Task: estimate the r²SCAN result for Al2C3N3Zr8 in P-3m1.
Answer: interband ε2 (0.5 eV) 52, interband ε2 (0.75 eV) 46, interband ε2 (1 eV) 33, interband ε2 (1.25 eV) 23, interband ε2 (1.5 eV) 22 and interband ε2 (2 eV) 24

Task: estimate the GGA-PBEsol result for normal spinel magnesium orthotitanate.
Answer: bulk modulus 160 GPa
Experiment gives Mg2TiO4 (Fd-3m) a bulk modulus of 152 GPa (cubic inverse spinel, ultrasonic measurements).

Task: estimate the r²SCAN result for Fe2Rh5Sn in Pbam.
Answer: sizes of spin moments (with spin-orbit coupling, Fe) 3.43 μB and net spin moment (with spin-orbit coupling) 9.44 μB per formula unit

Q: What does PBEsol+DMFT give for a palladium-for-copper substitution (Pd_Cu) in chalcopyrite BCuSe2 (10% Pd)?
A: The largest lasting moment of a d shell in the paramagnet is 0.048 μB and the largest instantaneous moment of a d shell is 0.451 μB.

Q: What does GGA-PBEsol give for BaMnWO6 in P312 (+2% uniaxial strain along [11-20], other dimensions held)?
A: The lowest optical phonon at the zone centre (negative if imaginary) is 64.77 cm⁻¹.

Task: estimate the r²SCAN result for Ba8Nb7O24 in P3m1.
Answer: states at the Fermi level 0.13 per eV per atom

Task: estimate the r²SCAN result for In4Pd5Sc in P4/mmm.
Answer: width of hyperbolic range 0.00 eV and mean interband ε2 from 800 to 2500 nm 23

Q: What does HSE06 with r²SCAN's spin-orbit shift give for PtSeTe on Mo0.25W0.75Se2?
A: The computed lower sheet's gap is 1.741 eV and the computed upper sheet's gap is 1.131 eV.